{"formula": "GaAlO₃", "sg": "No. 148", "xc": "HSE06 hybrid DFT", "calculated smallest direct gap [eV]": 6.22, "crystallographic density D_x [g/cm3]": 5.32, "energy relative to competing phases [meV atom⁻¹]": 18, "experiment": "GaAlO3 (alloy, R-3c): band gap 6.45 eV (film, XPS energy-loss onset)"}